Calculated properties

1. FeBi₂₅O₃₉ [R3, No. 146]: r2SCAN+U energy above hull 7 meV/atom, density 9.13 g/cm³, formation energy with spin-orbit coupling -1.216 eV/atom; vs experimental value: FeBi25O39 (I23): formation enthalpy = -7701 kJ/mol (298.15 K, solution calorimetry)